Calculated properties

MgGa2S4 in No. 82 | HSE | calculated bandgap: 3.91 eV
3C-SiC in No. 216, at 3 GPa | LDA | calculated bandgap: 1.31 eV; vs experimental value: SiC (3C, F-43m) at ambient pressure: band gap = 2.36 eV (298 K)
In2NP in No. 26, ε = +2% along [100], all other strain components zero | PBE+D3(BJ) | calculated bandgap: 0.00 eV
KCd(NO2)3 in No. 146 | HSE | calculated bandgap: 4.14 eV
CsSbO2 in No. 11 | HSE06+D3 | calculated bandgap: 3.73 eV
LaCuPS in No. 129 | WC | calculated bandgap: 0.00 eV
ordered Rb0.75Na0.25F in No. 221 | HSE06@PBE | calculated bandgap: 7.15 eV
δ′-LiAl3 | GGA-PBEsol | calculated bandgap: 0.00 eV
GaB4N5 in No. 160 | GFN1-xTB (tight binding) | calculated bandgap: 0.76 eV
ordered In0.5Ga0.5N in No. 156, -1.2% (0001) biaxial strain | HSE06@PBE | calculated bandgap: 1.37 eV; vs experimental value: In0.5Ga0.5N (alloy, wurtzite, P63mc): band gap = 1.75 eV (film, 295 K, optical absorption)
Mo, strained +0.75% in shear between [110] and [001] | GGA-PBEsol | calculated bandgap: 0.00 eV; vs experimental value: unstrained Mo (Im-3m): band gap = 0 eV (a metal, no gap)
Ruddlesden-Popper Ba2PbO4 in I4/mmm, at 15 GPa | LDA (VWN) | calculated bandgap: 1.58 eV; vs experimental value: Ba2PbO4 (I4/mmm): optical gap = 1.45 eV (from a Tauc plot, at an unstated temperature, by diffuse reflectance, on a powder)
open-framework Si (Si24) in Cmcm | HSE | calculated bandgap: 1.08 eV; vs experimental value: band gap = 1.3 eV (open-framework Si24, quasidirect)
PtTiO4 in No. 74 | HSE | calculated bandgap: 2.97 eV
Ta3Nb5N8 in Pm | GGA-PBE | calculated bandgap: 0.00 eV
KZnSb in P-6m2 | PBE0 | calculated bandgap: 1.99 eV